Experimental results

Measurements on KH8O4F (P21/c, 56 atoms per cell, diffraction) yield a volume of the unit cell of 600 Å³.
By experiment, one obtains for Pu5Rh3 (P4/ncc, 32 atoms per cell, diffraction) a volume of the unit cell of 720.7 Å³.